Calculated properties

Formula	Space group	Case	Functional	Remark	Result	lab value
Rb3BP2	C2/c	(11-1) surface, ending in Rb over P	r2SCAN+rVV10	-	surface energy 0.29 J/m2	-
lithium tetrafluoroborate	P3₁21	-	r2SCAN meta-GGA	signs depend on the cell's orientation	electrons' part of the Pockels coefficient (r41) 0.00 pm/V; electrons' part of the Pockels coefficient (r11) -0.10 pm/V	-
HgCuSI	Pna2₁	-	PET-OMat-S (machine-learned potential)	-	volume 27.2 Å³/atom	volume 26.18 Å³/atom (diffraction)
ordered Sr₀.₂₅Ca₀.₇₅O	Pm3̄m	Caᵢ center	DD-RSH-CAM	further charges may be stable	transition level above valence band (+2/+1) 5.95 eV; transition level below conduction band (+2/+1) 0.81 eV	-